Calculated properties

1. ZnAl2 [Pnma]: r²SCAN colour CIELAB (L*) 94, colour CIELAB (a*) -2, colour CIELAB (b*) -2, colour CIELAB (C*) 3
2. V₂SiO₄ [#62], Va_{V}⁰, 4a site (0, 0, 0), V-rich conditions: r2SCAN+U change of net moment 2.8 μB
3. Li3Tl2NiO6 [C2/m]: r2SCAN+U sizes of spin moments (with spin-orbit coupling, Ni) 0.99 μB
4. Ba(NO₃)Cl [#62], S_{Cl}: r2SCAN with HSE06 band edges emission width at 300 K (hole capture at charge -1) 0.57 eV
5. TlMn₃S₅ [#2]: r²SCAN net magnetic moment 0.00 μB per atom
6. Ni₃Fe₂TiO₈ [#3]: r2SCAN+U density 5.18 g/cm³
7. LaCuSi [P63/mmc], -4.5% uniaxial strain along [11-20], other dimensions held: r²SCAN lowest optical phonon at the zone centre (negative if imaginary) 78.21 cm⁻¹
8. BaN₃Br [#11]: HSE calculated band gap 5.27 eV
9. orthorhombic germanium(II) sulfide, Sb_{Ge}, 1/16 substitution: LDA calculated widest gap near the Fermi level 0.499 eV, calculated gap between filled and empty levels 0.000 eV [lab value: undoped GeS (orthorhombic layered, Pnma): band gap 1.69 eV (80 K, optical absorption)]
10. Fe9ZnGe2 [I4/mmm]: r²SCAN unscreened plasma energy of free electrons 5.33 eV, least unscreened plasma energy over polarisations 5.12 eV, lowest plasmon 18.15 eV, plasmonic quality −ε1/ε2 at 633 nm 0.19, sunlight absorbed by an opaque piece 38 %, daylight through a 10 nm film 26 %
11. tin(II) oxide [#29], n-type carriers: HSE06+SOC Seebeck coefficient at 900 K (doping 1e+18 per cm³) -684 μV/K, Seebeck coefficient at 900 K (doping 1e+19 per cm³) -486 μV/K, Seebeck coefficient at 900 K (doping 1e+20 per cm³) -294 μV/K, Seebeck coefficient at 900 K (doping 1e+21 per cm³) -136 μV/K
12. amorphous Si4O5N2, Ge on Si's site, mean over sites, Fermi level at the valence band's top, against Ge and Si: r²SCAN (remark: the same calculation in HSE06 failed its lab check in oxides; a learned potential made the glass) formation energy (charge +1) 3.54 eV, formation energy (charge 0) 3.18 eV, formation energy (charge -1) 6.67 eV, formation energy (charge -2) 9.88 eV
13. K2FeCl2F2 [C2/m]: HSE sizes of the largest moments within atomic spheres (Fe) 3.34 μB
14. orthorhombic lanthanum indium oxide (100) surface: band alignment in G0W0 (on r2SCAN's bands) (remark: about 0.4 eV less on a face of like energy) surface ionisation energy by G0W0 at the most stable face 7.19 eV, surface electron affinity by G0W0 2.41 eV
15. Hf₂S₂SeTe [#8], Cm ordering, 50% unlike pairs: rVV10 (remark: doubtful: a label or description may not fit the structure that was computed) energy relative to the Pm order with 60% unlike pairs -7.928 meV/atom
16. Er₂NiS [#63]: anisotropic Eliashberg theory in r2SCAN superconducting temperature by anisotropic Eliashberg theory in r2SCAN, with any correction for spin-orbit coupling 2.0 K